Computed values

PtCu3 (Pm-3m), at 3 GPa by PET-OMAD-S (machine-learned potential) → vL (polycrystal) 4.578 km s⁻¹, polycrystalline shear wave velocity 2.196 km s⁻¹, Debye temperature ΘD from the average sound velocity 319.9 K
rhombohedral PbSrF₆ (R3̄, no. 148) by HSE06 hybrid DFT → calculated minimum vertical gap between the valence and conduction bands 5.20 eV
cubic PbRb₂Cl₆ (Fm3̄m, no. 225) by HSE06 hybrid DFT → calculated band gap Eg 2.28 eV
L12 Al₃Sc (Pm3̄m, no. 221), at 10 GPa by PET-MAD-S 1.6 (machine-learned potential) (remark: without LO-TO splitting) → highest phonon wavenumber at q = 0 (without LO–TO splitting) 388 cm-1
trigonal WZrC (P3m1, no. 156) by DFT (PBEsol) (remark: without LO-TO splitting) → highest phonon wavenumber at q = 0 (without LO–TO splitting) 631 cm-1
Li–O in 400 nm of Ga18In18N36, doped to 3e16 cm⁻³ by VASP (PBE+U) → energy of the defect level above the VB edge 0.6798 eV, open-circuit photovoltage 1.10 V
diamond (C), (001) in-plane biaxial strain of +1.6% by PET-OMat-S (machine-learned potential) → V/N 5.9 A^3/atom [experiment: unstrained C (Fd-3m): volume = 5.67 Å³/atom (323 K, diffraction)]
double perovskite NbScBa₂O₆ by GW (G0W0 from r2SCAN) → calculated band gap Eg 4.61 eV
rhombohedral Mn₇Cl₁₂ (R3̄m, no. 166) by r2SCAN+U+rVV10 → V/N 22.7 A^3/atom
Mg2Pt4Si (P4/mmm) by r2SCAN meta-GGA → energy above the lowest-energy combination of other phases 47 meV per atom, Fermi-level density of states 0.25 per eV per atom
monoclinic CuCsCl₃ (P2₁/c, no. 14) by r2SCAN+rVV10 → mass density 3.63 g/cm3, energy above the lowest-energy combination of other phases 38 meV per atom, E_coh per atom 3.21 eV atom⁻¹
trigonal Cu₄LuSe₂I₃ (P3m1, no. 156) by a calculation of effective masses (r2SCAN on HSE06's structure, without spin-orbit coupling) → hole effective mass in the lightest direction 0.947 mₑ, maximum eigenvalue of the hole effective-mass tensor 18.826 mₑ, splitting between the top two valence bands at the VBM 0.00 eV
Ca2Au2SiAs (P-6m2) by r2SCAN+rVV10 → largest principal value of the plasma frequency tensor 4.89 eV, difference between the maximum and minimum plasma frequencies 3.41 eV
orthorhombic Gd₂CsF₇ (Cmmm, no. 65) by r2SCAN meta-GGA → mass density 5.17 g/cm3, E_coh per atom 5.60 eV atom⁻¹
trigonal NiMnSbSe (P3m1, no. 156) by r2SCAN+rVV10 → net magnetization 0.00 μB/atom
cubic SnCoW (F4̄3m, no. 216) by r2SCAN meta-GGA → highest magnetic moment on any atom 0.49 μB, saturation magnetization 0.23 T, absolute spin polarisation at the Fermi level 98 %, energy of the lowest non-ferromagnetic order relative to the ferromagnetic state 27 meV per magnetic atom
orthorhombic LiAlC₂N₄ (Pbcn, no. 60) by r2SCAN meta-GGA (remark: without LO-TO splitting) → highest phonon wavenumber at q = 0 (without LO–TO splitting) 2320 cm-1
NiAgIr2 (P4/mmm) by PET-OMat-S (machine-learned potential) → frequency of the lowest Γ-point optical mode (negative values denote imaginary frequencies) 94.46 cm-1
monoclinic GaBaSiH (Cm, no. 8) by PET-OMAD-S (machine-learned potential) → VRH shear modulus G 36.01 GPa, isotropic Young's modulus in the Voigt–Reuss–Hill (VRH) scheme 86.88 GPa, νH 0.206, vL (polycrystal) 4.455 km s⁻¹, polycrystalline shear wave velocity 2.710 km s⁻¹, Debye temperature ΘD from the average sound velocity 328.4 K
geikielite (TiMgO₃) by DFT (PBE) → calculated band gap Eg 3.57 eV [experiment: band gap = 3.7 eV (298 K)]
tetragonal Al₃Ag (I4/mmm, no. 139) by DFT (PBEsol) → mass density 4.769 g/cm3, mean NN distance 2.851 angstrom, cell length a 4.031 angstrom, c 8.090 angstrom, mean Ag-site bond distance (CN = 12) 2.854 angstrom
BaSrHfZrO6 (F-43m) by HSE06 hybrid DFT → V/N 14.4 A^3/atom
zinc-blende AlSb, -1.5% [110] uniaxial strain by revPBE+D3 → strain-induced change in total energy 1.722 meV per atom, axial stress under uniaxial loading (tensile positive) -1.249 GPa
RbCoO2 (Cmcm) by r2SCAN meta-GGA → mass density 3.75 g/cm3, energy above the lowest-energy combination of other phases 13 meV per atom, E_coh per atom 4.22 eV atom⁻¹ [experiment: RbCoO2 (orthorhombic, Pbca): density = 4.46 g/cm³ (powder, directly measured, not X-ray density)]
tetragonal SrB₂F₈ (I4/m, no. 87) by r2SCAN meta-GGA → V/N 15.9 A^3/atom [experiment: SrB2F8 (Pbca): volume = 14.03 Å³/atom (296 K, diffraction)]
hexagonal Mg₂Ca (P6/mmm, no. 191) by DFT (PBE) → V/N 29.0 A^3/atom [experiment: Mg2Ca (P63/mmc): volume = 28.62 Å³/atom (diffraction)]
AlP (I-4m2) by PET-OMAD-S (machine-learned potential) → VRH shear modulus G 42.94 GPa, isotropic Young's modulus in the Voigt–Reuss–Hill (VRH) scheme 109.9 GPa, maximum zone-centre vibrational frequency of the computational cell 432.2 cm-1, νH 0.279, vL (polycrystal) 7.721 km s⁻¹, polycrystalline shear wave velocity 4.274 km s⁻¹
cubic Cu (Fm3̄m, no. 225), (001) surface, 5.3 Å thick film by DFT (PBE) → electronic DOS in a window of about ±0.2 eV centered on the Fermi energy 0.320 states/eV per atom
cubic In₂ScLiF₆ (Fm3̄m, no. 225) by HSE06+D3 → V/N 14.3 A^3/atom
monoclinic Ag₃KSe₂ (C2/m, no. 12) by r2SCAN+rVV10 → formation energy per atom -0.48 eV atom⁻¹
B2NP (P-4m2), +4.5% uniaxial strain along [001] by optB88-vdW → calculated band gap Eg 0.86 eV
PrRh3B2 (P6/mmm) by DFT (PBEsol) → minimum directional plasma frequency 3.25 eV, largest principal value of the plasma frequency tensor 7.11 eV, RMS Fermi velocity vF,rms 4.72 10⁵ m/s, ρλ 10.4 10⁻¹⁶ Ω m², product of bulk resistivity and mean free path along the most favourable axis 5.1 10⁻¹⁶ Ω m², highest ρλ among the transport axes 21.5 10⁻¹⁶ Ω m²